Calculated properties

- WAgBa2O6 (C2/m): r²SCAN (remark: without LO-TO splitting) highest phonon wavenumber at q = 0 (without LO–TO splitting) 812 1/cm
- RuNiLaSrO6 (Pc): r²SCAN+U (remark: without LO-TO splitting) highest phonon wavenumber at q = 0 (without LO–TO splitting) 714 1/cm
- Ge3Pb2C3 (Fmm2): HSE06 (remark: without LO-TO splitting) highest phonon wavenumber at q = 0 (without LO–TO splitting) 635 1/cm
- NiTeO3 (Pnma): r²SCAN+U (remark: without LO-TO splitting) highest phonon wavenumber at q = 0 (without LO–TO splitting) 696 1/cm
- Al2CaO4 (P2_1/m), uniaxial strain ∥ [100]: -1.2%: r²SCAN (remark: without LO-TO splitting) highest phonon wavenumber at q = 0 (without LO–TO splitting) 752 1/cm
- AlInSe2 (C2/c): r²SCAN (remark: without LO-TO splitting) highest phonon wavenumber at q = 0 (without LO–TO splitting) 423 1/cm
- ZrTaNb2Ge2 (P4mm): PBEsol (remark: without LO-TO splitting) highest phonon wavenumber at q = 0 (without LO–TO splitting) 312 1/cm
- GaAu5P (P4/mmm): MACE-MPA-0 (machine-learned potential) (remark: without LO-TO splitting) highest phonon wavenumber at q = 0 (without LO–TO splitting) 156 1/cm
- CuNiRuTa (Pmmm), (001)-plane biaxial strain: -0.8%: HISS (remark: without LO-TO splitting) highest phonon wavenumber at q = 0 (without LO–TO splitting) 272 1/cm
- Al3CaGe (Cm): PET-OMat-S (machine-learned potential) (remark: doubtful; without LO-TO splitting) highest phonon wavenumber at q = 0 (without LO–TO splitting) 363 1/cm
- Y6AsO12 (R-3): r²SCAN (remark: without LO-TO splitting) highest phonon wavenumber at q = 0 (without LO–TO splitting) 656 1/cm
- AlCuTe2 (R3m): MACE-MPA-0 (machine-learned potential) (remark: without LO-TO splitting) highest phonon wavenumber at q = 0 (without LO–TO splitting) 324 1/cm
- CdZn4S3Te2 (R3m), +1.5% biaxial strain in the (11-20) plane, other dimensions held: HSE06 (remark: without LO-TO splitting) highest phonon wavenumber at q = 0 (without LO–TO splitting) 319 1/cm
- PdLa2BaO5 (P4/mbm): r²SCAN (remark: without LO-TO splitting) highest phonon wavenumber at q = 0 (without LO–TO splitting) 662 1/cm
- ZnBa2AsP (Pmmn): r²SCAN+rVV10 (remark: without LO-TO splitting) highest phonon wavenumber at q = 0 (without LO–TO splitting) 247 1/cm
- Zn2BeMgS4 (R3m): HSE06 (remark: without LO-TO splitting) highest phonon wavenumber at q = 0 (without LO–TO splitting) 610 1/cm
- GaTi4C2Se (P-6m2): SevenNet-l3i5 (machine-learned potential) (remark: without LO-TO splitting) highest phonon wavenumber at q = 0 (without LO–TO splitting) 537 1/cm
- Rb2KInF6 (I4/m): r²SCAN (remark: has imaginary modes; without LO-TO splitting) highest phonon wavenumber at q = 0 (without LO–TO splitting) 499 1/cm [observed: Rb2KInF6 (Fm-3m): highest zone-centre phonon = 507 cm⁻¹ (Raman scattering)]
- Pt2S3 (R-3m): r²SCAN+rVV10 (remark: without LO-TO splitting) highest phonon wavenumber at q = 0 (without LO–TO splitting) 343 1/cm
- Bi4HgMgCa2 (I-4m2): MACE-MPA-0 (machine-learned potential) (remark: without LO-TO splitting) highest phonon wavenumber at q = 0 (without LO–TO splitting) 196 1/cm
- rhombohedral BaBiO3 (R-3), +3.38% shear strain between [1-100] and [0001]: r²SCAN (remark: doubtful: the cells may differ in a second way, such as a distortion that only some of them made, so their differences needn't come from the stated change; without LO-TO splitting) highest phonon wavenumber at q = 0 (without LO–TO splitting) 515 1/cm [observed: unstrained BaBiO3 (monoclinic distorted perovskite, C2/m): highest zone-centre phonon = 570 cm⁻¹ (Raman scattering)]
- SnY2S (R-3m), keeping the Y2GeS lattice: r²SCAN (remark: without LO-TO splitting) highest phonon wavenumber at q = 0 (without LO–TO splitting) 277 1/cm
- Al2CaP2 (P6_3/mmc): r²SCAN (remark: without LO-TO splitting) highest phonon wavenumber at q = 0 (without LO–TO splitting) 450 1/cm
- SeF6 (Im-3m), at 6 GPa: r²SCAN+D3(BJ) (remark: without LO-TO splitting) highest phonon wavenumber at q = 0 (without LO–TO splitting) 770 1/cm